Interstitial P in CuAu-ordered InGaP2 (space group P-4m2) was studied in HSE06 hybrid DFT, where its (+1/0) defect level above the top of the valence band equals 1.01 eV, its (+1/0) defect level below the bottom of the conduction band equals 0.76 eV, its (0/-1) defect level above the top of the valence band equals 1.20 eV and its (0/-1) defect level below the bottom of the conduction band equals 0.56 eV.

Within r2SCAN meta-GGA, InCu5Pt6 (space group P2/m) is found to have an average Pt Bader charge of -0.49 e, an average Cu Bader charge of 0.39 e and an average In Bader charge of 1.02 e.

Within r2SCAN meta-GGA, AgMg5Ca6 (space group Cmmm) is found to have a real part of the relative permittivity at 633 nm of -6.2 and an Im(ε) at 633 nm of 7.6.

Within r2SCAN meta-GGA, PtS (space group P42/mmc) is found to have a formation enthalpy of -0.55 eV atom⁻¹. In experiments on it, the formation enthalpy is -81 kJ/mol (298 K, thermochemical tables).

Within SCAN+rVV10, the neutral fluorine vacancy (site 2 of 2) in CaIrO3-type sodium zinc fluoride (relative to the pure elements, supercell of 30 atoms) (remark: doubtful: it includes the strain energy of another functional's geometry) is found to have a formation enthalpy of 5.96 eV.

Within r2SCAN meta-GGA, Cr6RuSi (space group Pm-3) is found to have a lightness (L*) of 81, a CIELAB a* (+ red, − green) of 2, a CIE b* of 0.00 and a CIELAB chroma of 2.

K2HfO3 (space group Cmc21) was studied in r2SCAN0, where its computed energy band gap equals 5.68 eV.

Within r2SCAN with HSE06 band edges, the phosphorus vacancy in SrP3 (space group C2/m) (most favourable growth environment for this defect, position 4i, (x, y, z) = (0.33, 0, 0.34)) (remark: further charges may be stable) is found to have a ΔHf (EF = E_VBM + Eg/2) of 0.64 eV.

Within r2SCAN meta-GGA, ScGe3 (space group Cmcm) is found to have a plasma frequency of 5.4 eV, an rms electron speed at EF of 0.81 ×10⁶ m/s, a logarithmic average phonon frequency ω_log of 17 meV, an Allen–Dynes root-mean-square phonon frequency ω2 of 19 meV, an electron-phonon coupling constant λ times mean square phonon energy of 180 meV² and a phonon energy at which the cumulative electron-phonon coupling λ(ω) reaches half its total of 16 meV.

In4Pt2La5 (space group Pbam) was studied in r2SCAN meta-GGA, where its formation enthalpy equals -0.92 eV atom⁻¹.

Within r2SCAN+rVV10, Ca(OH)I (space group C2/m) is found to have an elastic stiffness C11 of 37.9 GPa, an elastic stiffness C12 of 23.4 GPa, an elastic stiffness C13 of 20.6 GPa, an elastic stiffness C22 of 72.1 GPa, an elastic stiffness C23 of 20.9 GPa and an elastic stiffness C33 of 52.4 GPa.

zinc-blende mercury telluride was studied in r2SCAN0, where its K0 equals 45 GPa. As measured, HgTe (F-43m) has a bulk modulus of 42.2 GPa (quoted from Landolt-Börnstein).

AlInB2N4 (space group Pm) was studied in M05, where its computed energy band gap equals 4.41 eV.

Within r2SCAN + SOC, IrAsS4 (space group C2/m) (remark: The undoped crystal's own electrons and holes change the coefficient by 10 μV/K or more up to 10¹⁹ per cm³ at 600 K and up to 10²⁰ at 900 K, and the second set's often at heavier doping and lower temperature too. Those values, of which some even have their sign reversed, hang on the gap, and on giving electrons and holes the same relaxation time. r2SCAN usually makes a gap too narrow. HSE06 gives these bands a gap of 0.91 eV) is found to have a Seebeck coefficient along the maximum-conductivity direction at zero doping and T = 300 K of -192 μV/K, a Seebeck coefficient along the maximum-conductivity direction at zero doping and T = 600 K of -82 μV/K, a Seebeck coefficient along the maximum-conductivity direction at zero doping and T = 900 K of -48 μV/K, a Seebeck coefficient S of the undoped material at 300 K along the axis of second-highest conductivity of -566 μV/K, a Seebeck coefficient S of the undoped material at 600 K along the axis of second-highest conductivity of -289 μV/K and a Seebeck coefficient S of the undoped material at 900 K along the axis of second-highest conductivity of -215 μV/K.

C4H7NO4 (space group P21) was studied in r2SCAN+rVV10, where its upper limit of the phonon spectrum equals 3185 cm-1, its frequency of the uppermost LO branch as q → 0 equals 3185 cm-1, its mean phonon frequency equals 1154 cm-1, its first-moment Debye temperature equals 2214 K, its width of the largest phonon bandgap equals 718 cm-1 and its phonon zero-point energy EZP equals 214.6 meV atom⁻¹.

RuWTa4 (space group P4/mmm) was studied in AM05, where its electronic DOS in a window of about ±0.4 eV centered on the Fermi energy equals 0.562 states/eV per atom.

Within HSE06 + SOC, holes in CaIn2O4 (calcium indate) (space group Pnma) is found to have a (S²σ/τ)_max at T = 300 K of 22 ×10¹⁰ W/(m K² s), a (S²σ/τ)_max at T = 600 K of 30 ×10¹⁰ W/(m K² s) and a (S²σ/τ)_max at T = 900 K of 32 ×10¹⁰ W/(m K² s).

HfZnIn (space group P63/mmc) was studied in DFT (PBEsol), where its min. optical phonon freq. at Γ (imag. as negative) equals 42.61 cm-1, its 300 K lattice-scattering resistivity in the basal plane equals 47.94 micro-ohm cm, its c-axis resistivity due to electron-phonon scattering at 300 K equals 14.39 micro-ohm cm, its electron-phonon coupling constant λ equals 0.295 and its electronic mean free path at T = 300 K equals 8.392 nm.

Within r2SCAN+rVV10, Sn2NaAs2 (space group R-3m) is found to have a ρλ along the worst axis of 55.2 ×10⁻¹⁶ Ω m².

Ba2O2F6 (space group P-1) was studied in r2SCAN shifted to the HSE06 gap, where its refractive index for 589 nm light polarised at an angle of 21° to the a-axis equals 1.50, its principal refractive index at 589 nm (37° from b) equals 1.70 and its refractive index at 51° from [001] at a wavelength of 589 nm equals 3.41.

Within r2SCAN+rVV10 with HSE06 band edges, 1L-ZrS3/TiTe2 (remark: this method failed a lab check: a barrier's change between two contacts, against spectra) is found to have an n-type Schottky barrier height of 0.312 eV and a p-type Schottky barrier height of 1.712 eV.

V3TaSe8 (space group R-3m) was studied in r2SCAN+rVV10, where its unsigned on-site spin magnetic moment (V, w/ SOC) equals 1.44 μB, its unsigned on-site spin magnetic moment (Se, w/ SOC) equals 0.11 μB and its total spin magnetic moment with spin-orbit coupling equals 4.11 μB per formula unit.

Within r2SCAN+rVV10 with HSE06 band edges, Mg on Cu's site in CuHg2AlSe4 (space group I-4) (in the growth that favours it most) is found to have a ΔHf (EF = E_VBM + Eg/2) of -0.02 eV.

Within HSE06 hybrid DFT, tetragonal silver tetraiodomercurate(001) surface (outermost layer a half layer of Ag, subsurface 2 I, from the bulk band edges) is found to have a surface ionisation energy of 6.61 eV.

Within r2SCAN shifted to the HSE06 gap, LaBa2NaF8 (space group I-4m2) is found to have a photon energy hν at the 1 per micron onset of direct absorption of 8.96 eV, a computed excess of the optical onset over the energy gap of 0.18 eV, a photon energy hν at the 10 per micron onset of direct absorption of 9.08 eV, an absorption coefficient at 589 nm from direct transitions of 0.00 per μm and a limiting efficiency of a 0.5-micrometre-thick solar cell based on the direct absorption spectrum of 0.0 %.

MnGa2S4 (space group I-42m) was studied in r2SCAN meta-GGA, where its max. atomic-sphere spin moment ms equals 4.18 μB.

Within optB86b-vdW, Sn2LiAs2 (space group R-3m) is found to have a formation enthalpy of -0.28 eV atom⁻¹.

Within r2SCAN+D4, C2H4N2S2 (space group P2_1/c) (at 1 GPa) (remark: doubtful) is found to have a hole effective mass mh* harmonically averaged over directions of 2.555 m0.

GaHg2CuTe4 (space group I-4) was studied in r2SCAN+rVV10, where its E above hull equals 0.0 meV atom⁻¹, its crystal binding energy relative to isolated atoms equals 2.57 eV atom⁻¹, its theoretical density equals 7.11 g cm⁻³ and its spin-orbit-corrected formation energy per atom equals -0.245 eV atom⁻¹.

Within r2SCAN meta-GGA, MnMgN2 (space group Pna2_1) (spin polarisation off) is found to have a formation enthalpy of -0.49 eV atom⁻¹.

Within r2SCAN+rVV10, TlRb3Br4 (space group I4/mmm) is found to have an EFG tensor eigenvalue Vzz for Tl of -1.99 ×10²¹ V/m² and a thallium electric field gradient (EFG) asymmetry parameter of 0.00.

FeSi-type AlPt was studied in BEEF-vdW, where its mean atomic volume equals 15.0 A^3/atom.